DFT results

Q: What does r²SCAN give for La₃Co₃Ga [Cmcm]?
A: The formation energy is -0.15 eV/atom.

Q: What does SevenNet-0 (machine-learned potential) give for CdMg₅S₄Te₂ [P3m1]?
A: The formation energy is -1.07 eV/atom.

Task: estimate the RPA@r²SCAN result for YGaCO [P6₃mc].
Answer: formation energy -1.58 eV/atom

Q: What does r²SCAN give for TaPd12In3 [P4/mmm]?
A: The formation energy is -0.52 eV/atom.

Task: estimate the RPA@r²SCAN result for SbAl₃N₄ [Cm].
Answer: formation energy -0.73 eV/atom

Task: estimate the r²SCAN+rVV10 result for CaAg₂ [Imma].
Answer: formation energy -0.26 eV/atom
As measured, it has a formation enthalpy of -72.31 kJ/mol (KHg2 type, solution calorimetry).

Task: estimate the r²SCAN0 result for Zn3As2 [P42/nmc].
Answer: formation energy -0.30 eV/atom
As measured, it has a formation enthalpy of -136 kJ/mol.

Q: What does PET-OMat-S (machine-learned potential) give for HfHgS2 [P3m1]?
A: The formation energy is -1.18 eV/atom.